Calculated properties

HSE12 gives AgCu$_{2}$In$_{5}$ in Cm ((001)-plane biaxial strain: -1.6%) an E(ε) − E(0) of 3.472 meV atom⁻¹ and a mean biaxial stress (tension positive) of -1.392 GPa. r²SCAN with HSE06 band edges gives an As substitutional on S (As$_\text{S}$) in Au$_{3}$SbS$_{3}$ in R3c (at the chemical potential limit most favorable to the defect) a formation energy ΔE$_{f}$ with the Fermi level at the center of the bandgap of 0.83 eV. HSE06 gives Sr3Cu2O5 in Immm a maximum absolute local magnetic moment on Cu (atomic-sphere integration) of 0.64 μ_B. In the lab, CaWO4 (scheelite, I41/a) shows a refractive index of 1.92 (at 589 nm, mean index), an electronic permittivity of 3.75 (along c) and a size of the birefringence of 0.017 (at 589 nm). r²SCAN shifted to the HSE06 gap gives CaWO4 in Cmc21 a refractive index in the long-wavelength limit of 2.16, a high-frequency dielectric constant of 4.68, a 589 nm refractive index of 2.24, a birefringence Δn at long wavelengths of 0.050, a birefringence at 589 nm of 0.061 and an Abbe's number of 20. r²SCAN predicts that a (0 1 0)-oriented surface of V$_{8}$GaC$_{4}$ in C2/m (outermost layer V$_{8}$GaC$_{4}$, subsurface V$_{8}$GaC$_{4}$) has an outward relaxation of surface Ga atoms relative to the slab center of -0.38 angstrom and an outward relaxation of surface C atoms relative to the slab center of 0.08 angstrom. r²SCAN gives La$_{2}$Pt$_{9}$In in Cmmm an unsigned quadrupole coupling constant (QCC) of In of 306 MHz and an In NQR frequency ν$_{NQR}$ (highest line) of 47.7 MHz. As measured, unstrained InSb (F-43m) has a volume of 33.98 Å³/atom (diffraction). MS-PBEl gives InSb (indium antimonide) in Cmcm ((100)-plane biaxial strain: -1%) a mean atomic volume of 27.5 Å³ per atom. r²SCAN predicts that SnGe$_{2}$O$_{6}$ in Pbcn has a calculated band gap of 2.53 eV. PBEsol predicts that Ag2ZnBr4 in P-42m has an E$_{form}$ of -0.65 eV atom⁻¹. HSE06 gives SnSiC in Cm (same cell size and shape as GeSiC) a calculated band gap of 0.00 eV. r²SCAN predicts that Sc3Ni8Cu in R3m (remark: metallic, and in good metals electrons carry most of the heat) has a ratio of bulk to shear moduli (K/G) of 2.25, a longitudinal wave velocity of 5.99 km/s, a transverse sound velocity of 3.16 km/s, an average sound velocity of 3.54 km/s, a Debye temperature (Θ$_{D}$) of 450 K and a minimum lattice thermal conductivity κ$_{min}$ of 1.2 W/(m·K). PET-OMat-S (machine-learned potential) predicts that TaRuCo in P6$_{3}$/mmc (P = 3 GPa) has a lowest Γ-point phonon frequency excluding acoustic modes (imaginary reported as negative) of 85.43 1/cm. r²SCAN gives Sr$_{2}$CaAg$_{2}$ in P4/mbm a maximum ρλ over the transport axes of 24.9 ×10⁻¹⁶ Ω m². r²SCAN+U+rVV10 shifted to the HSE06 gap predicts that MnGe5Cl12 in C2/m has a refractive index n for 589 nm light polarised normal to (001) of 2.17, an index of refraction along b at a wavelength of 589 nm of 2.29 and a refractive index n along [100] at λ = 589 nm of 2.29. r²SCAN with HSE06 band edges predicts that a F substitutional on O (F$_\text{O}$) in Sr$_{3}$(BO$_{3}$)P in P6$_{3}$/mmc has a number of unpaired electrons in the +1 charge state of 0.00, a number of unpaired electrons in the 0 charge state of 1 and a number of unpaired electrons in the -1 charge state of 0.00. rVV10 gives O (oxygen) in P4$_{1}$2$_{1}$2 (P = 6 GPa) a mean atomic volume of 12.1 Å³ per atom.